When Se_{Hg} in orthorhombic HgBeSe2 (Pna21) is calculated with r2SCAN with HSE06 band edges, the E_ZPL (hole capture, initial charge -2) is 1.22 eV, the lattice relaxation energy for hole capture by the -2 charge state is 0.48 eV, the luminescence band maximum for radiative capture of a hole by the defect with charge -2 is 0.74 eV and the spectral width of the emission at room temperature (h⁺ capture, initial q = -2) is 0.38 eV.
When orthorhombic SrAgScSe3 (Pnma) is calculated with r2SCAN, the Vzz(Sc) is -1.39 ×10²¹ V/m², the Sc-site field-gradient asymmetry parameter is 0.56, the absolute value of the nuclear quadrupole coupling constant of scandium is 7.41 MHz and the maximum scandium nuclear quadrupole resonance (NQR) frequency is 1.54 MHz.
We ran r2SCAN on tetragonal Mg2Au3Sn (P4/mmm) and found that its C11 is 102 GPa, its C12 is 83.4 GPa, its C13 is 81.5 GPa, its C33 is 109 GPa, its C44 is 27.4 GPa and its C66 is 33.1 GPa.
When orthorhombic GaAlO3 (Pna21) is calculated with r2SCAN+rVV10, the calculated band gap Eg is 4.38 eV. When GaAlO3 (alloy, R-3c) is measured, the band gap is 6.45 eV (film, XPS energy-loss onset).
When orthorhombic Hf5NbRu6 (Immm) is calculated with r2SCAN, the D(EF) is 0.35 per eV per atom.
We ran r2SCAN on monoclinic AgIn (P21/m) and found that its E_f is -0.02 eV atom⁻¹.
We ran PBEsol on the (001) surface of CoPTe (P21/c) (11.5 Å film) and found that its surface energy σ is 0.81 J m⁻².
We ran r2SCAN+rVV10 shifted to the HSE06 gap on orthorhombic AmICl (Pnma) and found that its a-axis refractive index at 589 nm is 2.42, its n (E ∥ b, λ = 589 nm) is 2.47 and its index of refraction for c-polarized light (589 nm) is 2.37.
When cubic RhSbS (P213) is calculated with HSE06 + SOC, the intrinsic thermopower at 900 K with a scattering rate proportional to the density of states is 698 μV K⁻¹.
We ran HSE12s on rhombohedral bismuth (uniaxial [1-100] strain of -1.5%) and found that its lowest zone-center optical phonon frequency (negative if imaginary) is 92.87 cm⁻¹.
When hexagonal ScInAl (P-6m2) is calculated with r2SCAN, the Sc 3d PDOS at EF (states/eV/Sc atom) is 0.69, the In 5s PDOS at EF (states/eV/In atom) is 0.032, the In 5p PDOS at EF (states/eV/In atom) is 0.16 and the Al 3p PDOS at EF (states/eV/Al atom) is 0.19.
When trigonal Al4NP3 (P3m1) is calculated with HSE06, the calculated band gap Eg is 1.25 eV.
We ran HSE06 on tetragonal ordered TaW0.5Mo1.5 (P4/mmm) and found that its calculated band gap Eg is 0.00 eV.
When Va_{Ru} in triclinic Ru3Al2Si3 (P-1) (Wyck. 2i, x/a = 0.37, y/b = 0.03, z/c = 0.23) is calculated with r2SCAN with HSE06 band edges, the (0/-) thermodynamic transition level above the valence band edge is 0.00 eV, the (0/-) thermodynamic transition level below the conduction band edge is 0.60 eV, the (-/2-) thermodynamic transition level above the valence band edge is 0.01 eV and the (-/2-) thermodynamic transition level below the conduction band edge is 0.59 eV.
We ran r2SCAN on SrCaMgAl (F-43m) and found that its bulk elastic modulus is 30 GPa.
When monoclinic Ti3SnO7 (P21/m) is calculated with r2SCAN, the effective mass of electrons is 3.50 m_0.